K2Zr2O5 [C2/m]
functional: TPSS
remark: doubtful
hole conductivity effective mass (directional harmonic mean): 3.004 m₀

ScInSe2 [R3m]
functional: r2SCAN+rVV10 shifted to the HSE06 gap
theoretical E$_{onset}$ − E$_{g}$: 1.79 eV
lowest photon energy with direct absorption coefficient α$_{dir}$ ≥ 10 μm⁻¹: 2.33 eV
α$_{direct}$ at λ = 589 nm: 0.60 per μm
ideal PCE at 0.5 μm absorber thickness (direct transitions only): 1.3 %

hexagonal Al$_{2}$O$_{3}$ [#194]
functional: BLYP
volume: 9.6 Å³/atom
expt.: Al2O3 (R-3c): volume 8.50 Å³/atom (diffraction)

rhombohedral Ba$_{7}$Al(BO$_{3}$)$_{6}$ [#148]
functional: r²SCAN
rms displacement of O along c at 298 K: 0.104 Å
O RMS displacement ⊥ c at 298 K: 0.110 Å